We ran r2SCAN + SOC on electrons as charge carriers in clinosafflorite (CoAs2) (remark: The undoped crystal's own electrons and holes change the coefficient by 10 μV/K or more up to 10¹⁸ per cm³ at 300 K, up to 10²⁰ at 600 K and up to 10²⁰ at 900 K, and the second set's often at heavier doping and lower temperature too. Those values hang on the gap, and on giving electrons and holes the same relaxation time. r2SCAN usually makes a gap too narrow. HSE06 gives these bands a gap of 0.28 eV) and found that its thermopower S with 1e+18 carriers/cm³ at 600 K is -11 uV/K, its thermopower S with 1e+19 carriers/cm³ at 600 K is -103 uV/K, its thermopower S with 1e+20 carriers/cm³ at 600 K is -324 uV/K and its thermopower S with 1e+21 carriers/cm³ at 600 K is -171 uV/K.

When Fr2SnAs2S6 (P-3m1, No. 164) is calculated with r2SCAN+rVV10, the electric field gradient Vzz at Fr is -2.73 ×10²¹ V/m², the asymmetry parameter of the electric field gradient at Fr is 0.00, the electric field gradient Vzz at Sn is -1.52 ×10²¹ V/m², the asymmetry parameter of the electric field gradient at Sn is 0.00, the electric field gradient Vzz at As is -20.7 ×10²¹ V/m² and the asymmetry parameter of the electric field gradient at As is 0.00.

We ran r2SCAN meta-GGA on wurtzite ZnS (ε_[11-20] = -2.4%, uniaxial) and found that its unit-cell parameter a is 3.808 Å, its lattice constant c is 6.268 Å, its calculated density is 4.181 g/cm3, its nearest-neighbor distance averaged over all atoms is 2.322 Å, its shortest bond length from Zn to its first coordination sphere is 2.322 Å and its distance from Zn to its farthest first-shell neighbor is 2.331 Å. When unstrained ZnS (wurtzite 2H, P63mc) is measured, the density is 4.09 g/cm³ (X-ray density). When unstrained ZnS (wurtzite, P63mc) is measured, a = 3.811, c = 6.234 Å (300 K).

We ran r2SCAN meta-GGA on Fe6RhIr (P4/mmm, No. 123) and found that its interband imaginary permittivity ε″ at 3 eV is 16 and its interband imaginary permittivity ε″ at 5 eV is 6.9.

We ran DFT (PBEsol) on Zr2N2O (I4/mmm, No. 139) (remark: doubtful: it relaxed to a cell whose proportions differ from the given one's by over 8%) and found that its mean atomic volume is 17.5 A^3/atom.

We ran r2SCAN meta-GGA on Tl3Sc2SbS6 (C2/m, No. 12) and found that its n-type DOS effective mass is 0.63 m_e, its NC (300 K) is 1.3e+19 per cm³, its E_CB2 − E_CB1 is 1.00 eV, its hole effective mass is 0.46 m_e, its valence-band density-of-states effective mass is 0.50 m_e and its VB effective density of states at room temperature is 8.9e+18 per cm³.

When C7H7NO (P2_1/c, No. 14) is calculated with r2SCAN+rVV10 shifted to the HSE06 gap, the refractive index at 589 nm for light polarized at 5° to a is 1.61, the index of refraction at 589 nm almost perpendicular to the ab-plane is 1.86 and the real part of the refractive index for E ∥ b at 589 nm is 1.88.

When LaScAl2 (P4/mmm, No. 123) is calculated with HSE06 hybrid DFT, the minimum optical phonon frequency ω_min at the Γ point (imaginary modes negative) is 113.7 cm-1.

We ran r2SCAN+D3(BJ) on C8H12O4 (P-1, No. 2) and found that its mean atomic volume is 7.9 A^3/atom. When C8H12O4 (P-1) is measured, the volume is 8.83 Å³/atom (296 K, diffraction).

We ran r2SCAN meta-GGA on Ti6SiC4 (Cmcm, No. 63) and found that its 400–700 nm absorption cross section per volume of a sphere in water in the small-particle limit is 12 μm²/μm³ and its 700–1350 nm absorption cross section per volume of a sphere in water in the small-particle limit is 5.3 μm²/μm³.

When TiNb2Se6 (C2/m) is calculated with r2SCAN+rVV10, the elastic constant C46 is 17.8 GPa.

When Ra2BiI (R-3m) is calculated with r2SCAN + SOC, the spin splitting of the valence band is 0.00 meV, the VB spin-splitting coefficient α is 0.00 eV Å, the spin splitting ΔCB is 0.00 meV and the linear spin-splitting coefficient of the conduction band is 0.00 eV Å.

When Ta5Fe (P4/mmm) is calculated with HSE12s (remark: doubtful: it relaxed to a cell whose proportions differ from the given one's by over 8%), the mean atomic volume is 17.6 A^3/atom.

When Cs2PBr5 (I4mm, No. 107) is calculated with diffusion Monte Carlo on cohesion (with LDA's fixed nodes), the DMC atomization energy per atom is 2.68 eV/atom.

When a substitutional Mn impurity at the Sb site (MnSb) in double perovskite Ba2YSbO6 (growth conditions most conducive to defect formation) is calculated with r2SCAN with HSE06 band edges, the formation energy in the +2 charge state with the Fermi level at the valence band maximum is -0.04 eV, the formation energy in the +1 charge state with the Fermi level at the valence band maximum is 0.41 eV, the formation energy in the -1 charge state with the Fermi level at the valence band maximum is 2.27 eV, the formation energy in the -2 charge state with the Fermi level at the valence band maximum is 6.23 eV and the formation energy in the -3 charge state with the Fermi level at the valence band maximum is 10.85 eV.

When YAuPb (P6_3/mmc, No. 194) (cell parameters taken from YCuPb) is calculated with DFT (PBEsol), the N(E) within ~0.2 eV of EF is 0.496 states/eV per atom.

When In4NSbPAs (Cm, No. 8) is calculated with r2SCAN meta-GGA, the mean atomic volume is 25.3 A^3/atom.

We ran r2SCAN+U on CsFeCr2O8 (P-3, No. 147) and found that its net magnetization is 0.00 μB per atom.

We ran r2SCAN meta-GGA on CuTi5Te10 (Cm) and found that its theoretical bandgap energy is 0.00 eV.

When CdHgZn3Te5 (R3m) is calculated with Stillinger-Weber (force field), the mean atomic volume is 30.4 A^3/atom.

We ran HSE06 hybrid DFT on melt-quenched amorphous NbO (atomic ratio Nb:O = 28.6:71.4) (remark: a learned potential made the glass) and found that its theoretical energy gap including localized tail states is 4.31 eV.

When Sc6Sb2As3Te (C2/m) is calculated with r2SCAN meta-GGA, the average atomic basin volume of scandium from Bader analysis is 11.7 Å³, the average atomic basin volume of antimony from Bader analysis is 36.8 Å³, the average atomic basin volume of arsenic from Bader analysis is 31.5 Å³ and the average atomic basin volume of tellurium from Bader analysis is 36.3 Å³.

We ran r2SCAN shifted to the HSE06 gap on RaGaAtO6 (P312) and found that its theoretical onset energy in excess of the band gap Eg is 0.54 eV, its direct absorption edge (α = 10 μm⁻¹) is 3.46 eV, its α at 589 nm (direct transitions only) is 0.00 per μm and its theoretical maximum power conversion efficiency of a 0.5 μm thick solar cell from direct absorption is 3.9 %.

We ran SevenNet-l3i5 (machine-learned potential) on Fe2Pd3Cu (P4/mmm) (remark: without LO-TO splitting) and found that its top zone-centre optical mode is 361 cm-1.

When Zr2TlC (P6_3/mmc, No. 194) is calculated with r2SCAN meta-GGA, the averaged Zr self-IFC is 223 N/m, the averaged Tl self-IFC is 78 N/m and the averaged C self-IFC is 203 N/m.

We ran r2SCAN+U on Cs3Tl2NpF9 (P-3m1, No. 164) and found that its convex hull distance ΔE_hull is 63 meV per atom and its calculated density is 5.39 g/cm3.

We ran r2SCAN meta-GGA on Ir2MoGa (P4/mmm, No. 123) and found that its Ga quadrupolar coupling constant CQ (absolute value) is 10.3 MHz and its highest Ga NQR frequency is 5.15 MHz.

When electrons as charge carriers in MgO is calculated with r2SCAN + SOC, the thermopower S with 1e+18 carriers/cm³ at room temperature is -365 uV/K, the thermopower S with 1e+19 carriers/cm³ at room temperature is -179 uV/K and the thermopower S with 1e+20 carriers/cm³ at room temperature is -52 uV/K.

We ran r2SCAN meta-GGA on wurtsalt ZnZrN2 (P3m1, No. 156) and found that its convex hull distance ΔE_hull is 0.0 meV per atom, its cohesive energy (E_coh) is 5.31 eV/atom and its calculated density is 6.24 g/cm3.

We ran r2SCAN+rVV10 with HSE06 band edges on a substitutional Al impurity at the W site (AlW) in 2H-WSe2 (remark: further charges may be stable) and found that its ε(0/−) − Ev is 0.54 eV and its Ec − ε(0/−) is 0.96 eV.

When interstitial Sr in SrCaSn (Pnma) (in the growth that favours it most) is calculated with r2SCAN with HSE06 band edges (remark: further charges may be stable), the formation energy in the 0 charge state with the Fermi level at the valence band maximum is 2.86 eV.

When C12H18CdN10O10P2 (P-1, No. 2) is calculated with HSE06 hybrid DFT, the theoretical direct gap Eg^dir is 4.31 eV and the theoretical E_gap with SO coupling is 4.29 eV.